DFT results

1. RbTlCu2I4 (space group I222): r2SCAN+rVV10 rubidium electric field gradient (V_zz) 1.93 ×10²¹ V/m², Rb-site field-gradient asymmetry parameter 0.60, abs(C_Q) for Rb 6.23 MHz, highest-frequency Rb NQR line 3.30 MHz, thallium electric field gradient (V_zz) -5.15 ×10²¹ V/m², Tl-site field-gradient asymmetry parameter 0.05
2. Pd8Au2Se (space group Imm2): HSE calculated electronic band gap 0.00 eV
3. Fe2PtCu (space group I4/mmm): r²SCAN Fermi-level density of states g(E_F) in the presence of SOC 0.59 per eV per atom, cohesive energy including spin-orbit coupling 4.69 eV atom⁻¹
4. MgRhCu (space group Imma): r²SCAN reflectance at a wavelength of 450 nm 58 %, reflectance at a wavelength of 550 nm 59 %, reflectance at a wavelength of 633 nm 62 %, reflectance at a wavelength of 650 nm 63 %
5. Ba3SnO5 (space group I4/mcm), electrons: r2SCAN + SOC thermopower at 900 K for a doping level of 1e+18 cm⁻³ -544 uV/K, thermopower at 900 K for a doping level of 1e+19 cm⁻³ -347 uV/K, thermopower at 900 K for a doping level of 1e+20 cm⁻³ -165 uV/K
6. NaWF6 (space group P-1): r2SCAN+U+rVV10 total magnetic moment per atom 0.00 μ_B/atom
7. Ba2RhSn2 (space group C2/m): r²SCAN imaginary part of the interband dielectric function at 3 eV 9.0, imaginary part of the interband dielectric function at 5 eV 5.8
8. V4NiB4 (space group C2/m): r²SCAN volume per atom 9.1 Å³/atom
9. Sc5Pd4Si6 (space group Immm): r²SCAN real part of the relative permittivity at 633 nm 9.2, dielectric loss factor ε″ at 633 nm wavelength 20
10. MgMn2Sb4O12 (space group P1): HSE calculated minimum direct band gap 2.90 eV, calculated fundamental gap including spin–orbit effects 2.72 eV
11. ZnRhF5 (space group C2/c), In(Zn) defect, in the growth environment that most promotes this defect: r2SCAN with HSE06 band edges (remark: further charges may be stable) formation energy at the VBM for charge state +1 -1.46 eV, formation energy at the VBM for charge state 0 0.53 eV
12. Gd2GeWO8 (space group I-4): r²SCAN average Gd Bader charge 2.25 e, average Ge Bader charge 2.45 e, average W Bader charge 3.05 e, average O Bader charge -1.25 e
13. SiZrCN (space group R3m): OFR2 electronic DOS in a window of about ±0.2 eV centered on the Fermi energy 0.292 states/eV per atom, ⟨v_F⟩ 5.817 10⁵ m/s
14. TaPd4Cu3 (space group I4/mmm): r²SCAN volume-normalised absorption cross-section of a small spherical particle in water over 400–700 nm 9.5 μm²/μm³, volume-normalised absorption cross-section of a small spherical particle in water over 700–1350 nm 3.0 μm²/μm³
15. CdAsP (space group I212121): r2SCAN + SOC (remark: The undoped crystal's own electrons and holes change the coefficient by 10 μV/K or more up to 10¹⁸ per cm³ at 900 K, and the second set's often at heavier doping and lower temperature too. Those values hang on the gap, and on giving electrons and holes the same relaxation time. r2SCAN usually makes a gap too narrow. HSE06 gives these bands a gap of 1.16 eV) undoped Seebeck coefficient at 600 K in the density-of-states scattering model -647 uV/K, undoped Seebeck coefficient at 900 K in the density-of-states scattering model -449 uV/K
16. V3Si(111) grown on Hf(0001): r2SCAN+rVV10 ideal work of separation 4.33 J/m2, shortest film–substrate distance 2.60 Å, contact potential across the interface -0.53 eV
17. CsTiP2S8 (space group Cc): r2SCAN+rVV10 average Bader volume of Cs 40.1 Å3, average Bader volume of Ti 9.0 Å3, average Bader volume of P 10.1 Å3, average Bader volume of S 30.8 Å3
18. Zn2Sn2SbAs3 (space group C2), (100) surface, ending in half a plane of As over ZnSn: r2SCAN+rVV10 direction-averaged surface stress (tensile positive) 0.7 N/m
19. Ti7Mn2 (space group C2/m), (110) surface, 11.5 Å film: r2SCAN+rVV10 electron work function 3.64 eV
20. MnNiGe (space group P-62m): r²SCAN occupation n_4p per Ge atom 3.4, DOS-weighted average of E − E_F over occupied Ge 4p states -4.13 eV
21. CuCdCr4O8 (space group I-4m2): r2SCAN+U volume per atom 10.8 Å³/atom
22. ThOI2 (space group R3m): r2SCAN+D3(BJ)-ATM m_e* 0.69 m0
23. Tl2ZnSiTe4(110) surface (space group I-42m): r2SCAN+rVV10 surface IP 4.56 eV
24. CrNi12Al3 (space group P4/mmm): r²SCAN shortest Cr–Ni bond length 2.48 Å, shortest Ni–Al bond length 2.48 Å, shortest Ni–Ni distance 2.48 Å
25. K3CeSn2Se6 (space group C2/m): r2SCAN+rVV10 imaginary part of the interband dielectric function at 3 eV 5.8, imaginary part of the interband dielectric function at 5 eV 7.7
26. Ga3Al7 (space group C2/m): r²SCAN stiffness coefficient c46 1.6 GPa
27. Be2PoTe (space group P-4m2): HSE06+D3 calculated minimum direct band gap 2.22 eV, calculated fundamental gap including spin–orbit effects 1.26 eV, crystal density 6.58 g cm⁻³
28. orthorhombic BaZn2As2: GGA-PBEsol formation enthalpy -0.69 eV atom⁻¹
29. Rb2NpPuO6 (space group Fm-3m): r2SCAN+U energy above the hull (EAH) 64 meV per atom, crystal density 7.70 g cm⁻³
30. indium niobate (space group C2/c): HSE strong-absorption onset (α = 10 μm⁻¹) 5.062 eV, reflectance (589 nm) 14.08 %, n(589 nm) 2.201, extinction coefficient at 589 nm 0.000, n(193 nm) 2.548, extinction coefficient at 193 nm 1.262
31. C16H10Br2F4N2 (space group P-1): r2SCAN+rVV10 shortest C–H bond length 1.07 Å, shortest C–F bond length 1.33 Å, shortest C–N bond length 1.33 Å, shortest C–C distance 1.35 Å, shortest C–Br bond length 1.89 Å, shortest H–Br bond length 2.52 Å
32. orthorhombic silver sulfate (space group Fddd): HSE calculated electronic band gap 3.01 eV [experimental value: band gap = 3.86 eV (orthorhombic, powder, 300 K, UV-vis-NIR diffuse reflectance)]